Crystal, Space group, experiment, Method, Remark, Result
Sr2In5Sn, I4mm, -, r²SCAN, -, hull distance 54 meV per atom; cohesive energy (E_coh) 2.79 eV per atom; N(E_F) 0.35 per eV per atom; unrenormalised electronic heat capacity coefficient 6.56 mJ/(mol K²); mass density 6.02 g/cm3; SOC-corrected formation energy -0.442 eV per atom
C₂₀H₁₂N₄NiS₈, P1̄, -, PBEsol+DMFT, -, linear specific heat coefficient γ 35.96 mJ/(mol K²)
ordered IrGa₀.₅Al₀.₅, P4/mmm, -, "r2SCAN, harmonic, at constant volume", -, "molar heat capacity at constant volume at 298 K (harmonic, r²SCAN) 46.2 J/(mol K)"
Na₂Au₂Si, C2/c, -, r²SCAN, -, hull distance 49 meV per atom; cohesive energy (E_coh) 3.04 eV per atom; N(E_F) 0.25 per eV per atom; unrenormalised electronic heat capacity coefficient 3.00 mJ/(mol K²); mass density 7.27 g/cm3; SOC-corrected formation energy -0.318 eV per atom
Pd₂Sn₃, P3̄m1, -, PBEsol+DMFT, -, linear specific heat coefficient γ 4.690 mJ/(mol K²)
ZrCu₅, F4̄3m, -, r²SCAN, -, heat capacity C_v at 50 K 42.6 J/(mol K); heat capacity C_v at 100 K 96.6 J/(mol K); heat capacity C_v at 200 K 132.0 J/(mol K); heat capacity C_v at 298 K 141.0 J/(mol K); heat capacity C_v at 600 K 147.6 J/(mol K); heat capacity C_v at 1000 K 148.8 J/(mol K)
Ba₄Rh₂AuZn, P6̄m2, -, PBEsol+DMFT, -, linear specific heat coefficient γ 15.072 mJ/(mol K²)
Na₅Ho₄Si₄O₁₆F, I4̄, -, r²SCAN, -, heat capacity C_v at 50 K 93 J/(mol K); heat capacity C_v at 100 K 255 J/(mol K); heat capacity C_v at 200 K 450 J/(mol K); heat capacity C_v at 298 K 552 J/(mol K); heat capacity C_v at 600 K 678 J/(mol K); heat capacity C_v at 1000 K 720 J/(mol K)
Co2Zn11 with Pd on 2 of 4 Co sites, -, -, r²SCAN, -, (V_compound − V_elements)/V_elements -3.74 %; enthalpy of formation -0.1706 eV/atom; energy above competing phases -0.0323 eV/atom
In₂Ga₂P₃Sb, Cmm2, -, GGA-PBEsol, -, softest optical mode frequency at q = 0 (negative if unstable) 55.48 cm^-1; linear CTE α_avg (300 K) 4.822 ppm/°C; thermodynamic Grüneisen parameter γ_th at 300 K 0.613; constant-pressure heat capacity at 300 K 183.28 J/(mol K); S_298.15 264.24 J/(mol K)
Ir₄PdAl₅, P4/mmm, -, r²SCAN, -, hull distance 8 meV per atom; cohesive energy (E_coh) 6.06 eV per atom; N(E_F) 0.14 per eV per atom; unrenormalised electronic heat capacity coefficient 3.2 mJ/(mol K²); mass density 12.34 g/cm3; SOC-corrected formation energy -0.983 eV per atom
VFeCoRh, Pmmm, -, PBEsol+DMFT, -, linear specific heat coefficient γ 22.500 mJ/(mol K²)
apatite-type Sr₅V₃O₁₂Br, -, -, r²SCAN, -, heat capacity C_v at 50 K 109 J/(mol K); heat capacity C_v at 100 K 229 J/(mol K); heat capacity C_v at 200 K 349 J/(mol K); heat capacity C_v at 298 K 410 J/(mol K); heat capacity C_v at 600 K 483 J/(mol K); heat capacity C_v at 1000 K 508 J/(mol K)
La₈Zn₂Ga, C2/m, -, r²SCAN, -, hull distance 45 meV per atom; cohesive energy (E_coh) 3.61 eV per atom; N(E_F) 0.93 per eV per atom; unrenormalised electronic heat capacity coefficient 24.0 mJ/(mol K²); mass density 6.32 g/cm3
Ag₆PtCl₁₂, R3̄, -, r2SCAN+rVV10, -, hull distance 21 meV per atom; cohesive energy (E_coh) 2.81 eV per atom; N(E_F) 0.45 per eV per atom; unrenormalised electronic heat capacity coefficient 20.1 mJ/(mol K²); mass density 4.91 g/cm3; SOC-corrected formation energy -0.659 eV per atom
epsilon-NiIn, P6/mmm, -, PBEsol+DMFT, -, linear specific heat coefficient γ 2.852 mJ/(mol K²)
melt-quenched amorphous Al₂₈.₉Si₁₂.₄O₃₉.₉N₁₈.₈, -, -, r2SCAN+rVV10, a learned potential made the glass, phonon entropy at 300 K 1.48 k_B per atom; ZPVE 97.3 meV per atom
Y₂MgCu₂, P4/mbm, volume 21.76 Å³/atom (diffraction), r²SCAN, -, 300 K volume 21.85 Å3/atom; crystal density (300 K) 5.00 g/cm3; static bulk modulus B_0 65 GPa; B(0 K) 64 GPa; B(300 K) 62 GPa; C_p(300 K) 125.5 J/(mol K)
MgCrO₄, C2/m, -, r²SCAN, -, heat capacity C_v at 50 K 16.2 J/(mol K); heat capacity C_v at 100 K 43.8 J/(mol K); heat capacity C_v at 200 K 84.6 J/(mol K); heat capacity C_v at 298 K 106.2 J/(mol K); heat capacity C_v at 600 K 133.2 J/(mol K); heat capacity C_v at 1000 K 143.4 J/(mol K)
InAsO₄, I4₁/amd, InAsO4 (phase not stated): heat capacity 119.32 J/(mol K) (298 K), r²SCAN, -, softest optical mode frequency at q = 0 (negative if unstable) 71.02 cm^-1; linear CTE α_avg (300 K) 4.912 ppm/°C; thermodynamic Grüneisen parameter γ_th at 300 K 0.853; constant-pressure heat capacity at 300 K 110.70 J/(mol K); S_298.15 117.18 J/(mol K)
ZrZn₂Ga₃, Cmmm, -, r²SCAN, -, hull distance 64 meV per atom; cohesive energy (E_coh) 3.15 eV per atom; N(E_F) 0.23 per eV per atom; unrenormalised electronic heat capacity coefficient 3.30 mJ/(mol K²); mass density 7.36 g/cm3
PdPtS₂, Pmmm, -, PBEsol+DMFT, -, linear specific heat coefficient γ 0.764 mJ/(mol K²)
ScMn₆Sn₂Ge₄, P6/mmm, -, r²SCAN, -, hull distance 63 meV per atom; cohesive energy (E_coh) 3.71 eV per atom; N(E_F) 0.33 per eV per atom; unrenormalised electronic heat capacity coefficient 10.0 mJ/(mol K²); mass density 7.58 g/cm3; SOC-corrected formation energy -0.215 eV per atom
La₃Co₂Zn₉, Immm, -, r²SCAN, -, hull distance 92 meV per atom; cohesive energy (E_coh) 2.70 eV per atom; N(E_F) 0.64 per eV per atom; unrenormalised electronic heat capacity coefficient 21.1 mJ/(mol K²); mass density 7.11 g/cm3
amorphous In68Ga32 oxide, -, -, r2SCAN+rVV10, a learned potential made the glass, phonon entropy at 300 K 2.62 k_B per atom; ZPVE 63.2 meV per atom
NaPuBe2H8, P-3, -, r²SCAN, -, hull distance 24 meV per atom; cohesive energy (E_coh) 2.86 eV per atom; N(E_F) 0.03 per eV per atom; unrenormalised electronic heat capacity coefficient 0.8 mJ/(mol K²); mass density 3.86 g/cm3; SOC-corrected formation energy -0.291 eV per atom
LaPtGaAl₂, I4mm, -, r²SCAN, -, hull distance 0.0 meV per atom; cohesive energy (E_coh) 4.92 eV per atom; N(E_F) 0.48 per eV per atom; unrenormalised electronic heat capacity coefficient 5.65 mJ/(mol K²); mass density 7.57 g/cm3; SOC-corrected formation energy -0.985 eV per atom
ZrRuFeSn, F4̄3m, -, PBEsol+DMFT, -, linear specific heat coefficient γ 1.148 mJ/(mol K²)
Y4NiPt3, Pmm2, -, r²SCAN, -, hull distance 8 meV per atom; cohesive energy (E_coh) 5.87 eV per atom; N(E_F) 0.70 per eV per atom; unrenormalised electronic heat capacity coefficient 13.20 mJ/(mol K²); mass density 9.56 g/cm3; SOC-corrected formation energy -1.078 eV per atom
YMn₉Si₄, I4/mcm, -, r²SCAN, -, hull distance 61 meV per atom; cohesive energy (E_coh) 4.04 eV per atom; N(E_F) 0.57 per eV per atom; unrenormalised electronic heat capacity coefficient 18.9 mJ/(mol K²); mass density 5.90 g/cm3
Mg₁₆AgAl₁₂, Cm, -, r²SCAN, -, hull distance 6 meV per atom; cohesive energy (E_coh) 2.56 eV per atom; N(E_F) 0.30 per eV per atom; unrenormalised electronic heat capacity coefficient 20.3 mJ/(mol K²); mass density 2.41 g/cm3
Ca₂Zn₃Ga₄Al, P4̄m2, -, r²SCAN, -, hull distance 8 meV per atom; cohesive energy (E_coh) 2.77 eV per atom; N(E_F) 0.29 per eV per atom; unrenormalised electronic heat capacity coefficient 6.8 mJ/(mol K²); mass density 5.13 g/cm3